According to PET-MAD, harmonic, at constant volume, on a structure that the potential relaxed and DFT didn't, LaSc2Ge3 (P-1, no. 2) has a harmonic heat capacity at 298 K by a learned potential of 142.8 J/(mol K).

At the r²SCAN level, orthorhombic FeB4 shows an energy above hull of 14 meV/atom, a cohesive energy of 5.98 eV/atom, a states at Fermi level of 0.29 per eV per atom, an unenhanced Sommerfeld coefficient of 3.40 mJ/(mol K²) and a density of 4.63 g/cm³. When it is measured, the Sommerfeld coefficient is 10.2 mJ/(mol K²) (from the specific heat).

According to PBEsol+DMFT at 600 K with a fixed double counting, Hf5TiC5 (C2/m, no. 12) has a magnetic ions' share of the states at the poorer edge of the gap by DMFT, taken as 0 if there is no gap or a wide band sets it of 0.00 % and an electronic heat capacity coefficient by DMFT of 8 mJ/(mol K²).

According to r²SCAN, CaNiGeSi2 (I4mm, no. 107) has an energy above hull of 66 meV/atom, a cohesive energy of 4.46 eV/atom, a states at Fermi level of 0.27 per eV per atom, an unenhanced Sommerfeld coefficient of 3.20 mJ/(mol K²) and a density of 4.56 g/cm³.

At the r²SCAN level, Sr2YIrO6 (P21/c) shows an energy above hull of 0.0 meV/atom, a cohesive energy of 5.79 eV/atom, a states at Fermi level of 0.32 per eV per atom, an unenhanced Sommerfeld coefficient of 7.5 mJ/(mol K²), a density of 6.68 g/cm³ and a formation energy with spin-orbit coupling of -2.621 eV/atom.

At the r²SCAN level, Ba3Ag2Al4 (C2/m) shows an energy above hull of 64 meV/atom, a cohesive energy of 3.15 eV/atom, a states at Fermi level of 0.65 per eV per atom, an unenhanced Sommerfeld coefficient of 13.77 mJ/(mol K²) and a density of 4.52 g/cm³.

According to r²SCAN, BaCu2Si (R-3m, no. 166) has an energy above hull of 0.0 meV/atom, a cohesive energy of 3.92 eV/atom, a states at Fermi level of 0.41 per eV per atom, an unenhanced Sommerfeld coefficient of 3.84 mJ/(mol K²) and a density of 5.72 g/cm³.

At the PET-OMat, harmonic, at constant volume, on a structure that the potential relaxed and DFT didn't level, YMnInO5 (Pbam, no. 55) shows a harmonic heat capacity at 298 K by a learned potential of 155.2 J/(mol K).

At the r2SCAN+U level, Cr2UO6 (P-31m, no. 162) shows an isochoric heat capacity (50 K) of 15.3 J/(mol K), an isochoric heat capacity (100 K) of 54.9 J/(mol K), an isochoric heat capacity (200 K) of 128.7 J/(mol K), an isochoric heat capacity (298 K) of 169.2 J/(mol K), an isochoric heat capacity (600 K) of 207.9 J/(mol K) and an isochoric heat capacity (1000 K) of 217.8 J/(mol K).

According to r²SCAN, Sr2PtH6 (Cmce, no. 64) has a vibrational entropy (50 K) of 24.3 J/(mol K), a vibrational entropy (100 K) of 61.2 J/(mol K), a vibrational entropy (200 K) of 113.4 J/(mol K), a vibrational entropy (298 K) of 153.9 J/(mol K), a vibrational entropy (600 K) of 253.8 J/(mol K) and a vibrational entropy (1000 K) of 349.2 J/(mol K).

At the r²SCAN level, Nb2MoCr (Imma, no. 74) shows an energy above hull of 111 meV/atom, a cohesive energy of 5.46 eV/atom, a states at Fermi level of 0.72 per eV per atom, an unenhanced Sommerfeld coefficient of 6.76 mJ/(mol K²) and a density of 8.76 g/cm³.

According to r²SCAN, TmNi2B2C (I4/mmm, no. 139) has an energy above hull of 0.0 meV/atom, a states at Fermi level of 0.55 per eV per atom, an unenhanced Sommerfeld coefficient of 7.74 mJ/(mol K²) and a density of 8.44 g/cm³.

At the PET-MAD, harmonic, at constant volume, on a structure that the potential relaxed and DFT didn't level, Ba3Ni3As4 (C2/m, no. 12) shows a harmonic heat capacity at 298 K by a learned potential of 239 J/(mol K).

According to r²SCAN, W6Mo5Cr (P-1) has an energy above hull of 57 meV/atom, a cohesive energy of 6.57 eV/atom, a states at Fermi level of 0.49 per eV per atom, an unenhanced Sommerfeld coefficient of 13.9 mJ/(mol K²), a density of 14.62 g/cm³ and a formation energy with spin-orbit coupling of 0.058 eV/atom.

At the r²SCAN level, BaPd4Ga8 (I4/mmm, no. 139) shows an energy above hull of 126 meV/atom, a cohesive energy of 3.64 eV/atom, a states at Fermi level of 0.31 per eV per atom, an unenhanced Sommerfeld coefficient of 9.6 mJ/(mol K²) and a density of 8.28 g/cm³.

At the PBEsol+DMFT level, Pt4NiAl4Co (Amm2, no. 38) shows an electronic heat capacity coefficient γ of 23.79 mJ/(mol K²).